Simulation summary

compound; symmetry; system; theory; result; experiment
wurtzite InSb; P63mc; started as wurtzite; PET-OMAD-S (machine-learned potential); standard entropy at 298.15 K 89.84 J/(mol K); InSb (F-43m): standard entropy 87.2 J/(mol K) (298 K)
Tl5Pd3Na; P6/mmm; element: Na, at: A; PBEsol, harmonic; "ω_upper/ω_lower for the first phonon band gap (PBEsol, 1 if none) 1; PBEsol zero-point energy 15.8 meV/atom; harmonic lattice entropy at 298 K from PBEsol phonons 462.6 J/(mol K); vibrational heat capacity at 298 K from PBEsol harmonic phonon calculations 220.5 J/(mol K); phonon ω_min(A) from PBEsol (imaginary shown as negative) 2 cm^-1; mean vibration frequency ⟨ω⟩ of sodium atoms with the PBEsol functional 88 cm^-1"; -
pyrite-type osmium diselenide (OsSe2); -; -; DFT-PBEsol; "lowest optical phonon frequency at Γ (imaginary shown as negative) 120.8 cm^-1; mean linear expansion coefficient α at 300 K 6.212 ppm/K; heat-capacity-weighted average of the mode Grüneisen parameters at 300 K 1.550; heat capacity at constant pressure (300 K) 69.72 J/(mol K); standard entropy at 298.15 K 84.51 J/(mol K)"; -
tetragonal pentamolybdenum trisilicide (Mo5Si3); I4/mcm; -; PET-MAD corrected by r2SCAN, by thermodynamic integration; "melting point 2457 K; heat of fusion by a potential corrected by DFT 335.2 kJ/mol; volume change on melting (DFT-corrected potential) 7.2 %"; melting point 2190 °C (D8m, W5Si3 type)
La2NaPS2; P63/mmc; element: Na; PET-MAD, harmonic, at constant volume, on a structure that the potential relaxed and DFT didn't; lattice specific heat Cv at 298 K (harmonic phonons, ML potential) 142.2 J/(mol K); -
Pb3Cd2; I4/mmm; -; a learned potential, harmonic, at constant volume, on a structure that the potential relaxed and DFT didn't; lattice specific heat Cv at 298 K (harmonic phonons, ML potential) 124.0 J/(mol K); -
MgIrSn; F-43m; -; r2SCAN, quasi-harmonic to first order, at constant pressure, with the electrons' part, if any; CP (r²SCAN, T = 300 K) 72.6 J/(mol K); -
BaLaAl4; P6/mmm; temperature: 300; PET-MAD, anharmonic (SCPH), at 300 K, on a structure that the potential relaxed and DFT didn't; "SCPH atomic volume at 300 K using a machine learning interatomic potential 28.27 Å³/atom; SCPH vibrational entropy S_vib at 300 K (MLIP) 208.8 J/(mol K)"; -
rock salt stannous telluride (SnTe); Fm-3m; at p = 6 GPa; DFT-PBEsol; "mean linear expansion coefficient α at 300 K 9.524 ppm/K; heat capacity at constant pressure (300 K) 49.48 J/(mol K); standard entropy at 298.15 K 91.50 J/(mol K)"; "SnTe (Fm-3m) at ambient pressure: heat capacity 12.422 cal/(mol K) (298 K), standard entropy 101 J/(mol K) (298 K); SnTe (cubic, Fm-3m) at ambient pressure: linear thermal expansion coefficient 21 10⁻⁶/K (270 K)"
m-hafnium(IV) oxide (HfO2); -; -; DFT-PBEsol; "lowest optical phonon frequency at Γ (imaginary shown as negative) 118.3 cm^-1; mean linear expansion coefficient α at 300 K 5.439 ppm/K; heat-capacity-weighted average of the mode Grüneisen parameters at 300 K 1.136; heat capacity at constant pressure (300 K) 56.70 J/(mol K); standard entropy at 298.15 K 54.93 J/(mol K)"; linear thermal expansion coefficient 5.85 10⁻⁶/K (monoclinic, 298 to 1273 K), heat capacity 60.3 J/(mol K) (298.15 K, evaluated compilation), standard entropy 59.4 J/(mol K) (monoclinic, 298 K)
B2 AgMg; -; at p = 2.5 GPa; DFT-PBEsol; "mean linear expansion coefficient α at 300 K 17.37 ppm/K; heat-capacity-weighted average of the mode Grüneisen parameters at 300 K 1.914; heat capacity at constant pressure (300 K) 48.76 J/(mol K); standard entropy at 298.15 K 72.80 J/(mol K)"; "AgMg (Pm-3m) at ambient pressure: heat capacity 48.8 J/(mol K) (290 to 373 K, mean over 17-100 C); AgMg (Pm-3m) at ambient pressure: linear thermal expansion coefficient 21 10⁻⁶/K (293 K)"
ordered Si0.75Ge0.25O2; Immm; -; DFT-PBEsol; "mean linear expansion coefficient α at 300 K 4.754 ppm/K; heat-capacity-weighted average of the mode Grüneisen parameters at 300 K 1.267; heat capacity at constant pressure (300 K) 45.21 J/(mol K); standard entropy at 298.15 K 29.319 J/(mol K)"; -